Computed values

Formula & Space group & Case & Method & Remark & Theoretical band gap [eV] & experiment \\
\hline
orthorhombic Cd1 Cu2 S4 Si1 & Pnma & - & HSE & - & 2.17 & Cd1 Cu2 S4 Si1 (orthorhombic, Pmn21): band gap = 2.45 eV \\
BaH2 & P63/mmc & - & HSE & - & 2.67 & - \\
orthorhombic Ag1 Cu2 P1 S4 & Pmn2$_1$ & (001)-plane biaxial strain: +0.8% & r²SCAN & - & 1.50 & - \\
tetragonal Ba9 O30 Sr1 Ti10 & P4 & - & r²SCANh & - & 3.09 & - \\
Th2ZrS6 & P-62m & - & HSE & - & 0.65 & - \\
Mg2CuAlSe4 & I-42m & +3% biaxial strain in the (100) plane, other dimensions held & AM05 & - & 1.18 & - \\
zinc-blende BeSe & F-43m & +1.6% biaxial strain in the (110) plane, other dimensions held & DD-RSH-CAM & - & 3.91 & unstrained BeSe (F-43m): band gap = 4.0 eV \\
MgZn2O3 & Immm & - & HSE & - & 2.02 & MgZn2O3 (alloy, P63mc): band gap = 3.99 eV (film, optical transmission) \\
tetragonal Al5 Pd1 Y1 & P4/mmm & under uniaxial strain of +1% in the [100] direction & r²SCAN & - & 0.00 & - \\
tetragonal Au2 Pt1 Zn1 & P4/mmm & - & r²SCAN & - & 0.00 & - \\
rhombohedral Be1 S3 Te2 Zn4 & R3m & - & HSE & - & 1.39 & - \\
monoclinic Br1 I2 & C2 & +3% [010] uniaxial strain, lateral dimensions fixed & HSE06+D3 & doubtful: it relaxed to a cell whose proportions differ from the given one's by over 8% & 2.28 & - \\
NbMoCN & P-6m2 & - & HSE12s & - & 0.00 & - \\
hexagonal Ba1 Pt1 & P6$_3$/mmc & - & GGA-PBEsol & - & 0.00 & - \\
CsAuMnTe2 & Cmme & on the lattice of CsAuHgTe2 & r²SCAN+rVV10 & - & 1.23 & - \\
tetragonal Au1 Ca2 Pt1 & P4/mmm & - & HSE & - & 0.00 & - \\
trigonal Be1 N2 Ti1 & P3m1 & - & r²SCAN & - & 1.47 & - \\
rhombohedral Pb3 Se3 Sn1 Te1 & R3m & (0001)-plane biaxial strain: -2% & DFT-LDA & - & 0.26 & - \\
trigonal Bi1 I1 Te1 & P3m1 & - & G0W0 with spin-orbit coupling & - & 0.72 & band gap = 0.38 eV (trigonal layered ambient-pressure phase) \\
tetragonal La1 Sc5 Zn4 (101) surface & P4/mmm & 6.5-Å-thick slab & r²SCAN & - & 0.00 & - \\
Ba2Hf2Si3O12 & P213 & - & HSE & - & 6.23 & - \\
monoclinic K2 Mo3 O10 & C2/c & - & HSE06+D3 & - & 4.96 & - \\
monoclinic Cs1 Se4 Sr1 V1 & P2$_1$/m & - & HSE & - & 1.86 & - \\
tetragonal Ba1 N2 Si1 & I$\bar{4}$2d & - & evGW0@r²SCAN & - & 3.29 & Ba1 N2 Si1 (Cmce): optical gap = 4.1 eV (roughly, at an unstated temperature) \\